Computed values

rock-salt YN (+1.5% strain applied along the [001] axis) was studied in DFT (PBEsol), where its volume equals 14 Å^3/atom. In experiments on unstrained YN (Fm-3m), the volume is 14.65 Å³/atom (diffraction). Within r²SCAN with HSE06 band edges, HfH2/ZnO(0001) (remark: this method failed its lab check) is found to have a Φ_Bn of -0.36 eV and a Φ_Bp of 2.86 eV.